DFT results

At the PET-MAD-S 1.6+D3(BJ) (machine-learned potential) level, FrRbAg2Te2 (space group P-3m1, no. 164) (remark: without LO-TO splitting) shows a highest zone-center phonon of 132 cm⁻¹.
At the r2SCAN level, YAuOTe (space group P4/nmm, no. 129) (remark: has imaginary modes; without LO-TO splitting) shows a highest zone-center phonon of 478 cm⁻¹.
According to MACE-MPA-0 (machine-learned potential), Sr12Ag2InGa (space group Cmmm, no. 65) (remark: without LO-TO splitting) has a highest zone-center phonon of 112 cm⁻¹.
According to PBEsol, SrLaZnIn (space group F-43m, no. 216) (remark: without LO-TO splitting) has a highest zone-center phonon of 126 cm⁻¹.
At the PBEsol level, Co2PtNiAl2 (space group P4mm, no. 99) (remark: without LO-TO splitting) shows a highest zone-center phonon of 377 cm⁻¹.
According to r2SCAN, gallium sesquioxide (space group R-3, no. 148) (remark: without LO-TO splitting) has a highest zone-center phonon of 691 cm⁻¹. When Ga2O3 (β, C2/m) is measured, the highest zone-centre phonon is 766.7 cm⁻¹ (298 K, Ag(10), highest Raman-active mode).
At the HSE06 level, Ba2Mg3Al (space group R-3m, no. 166) (remark: without LO-TO splitting) shows a highest zone-center phonon of 218 cm⁻¹.
At the r2SCAN level, CsCl-type iron monosilicide (under an applied pressure of 6 GPa) (remark: without LO-TO splitting) shows a highest zone-center phonon of 359 cm⁻¹. In experiments on FeSi (cubic B20, P213) at ambient pressure, the highest zone-centre phonon is 436 cm⁻¹ (Raman scattering).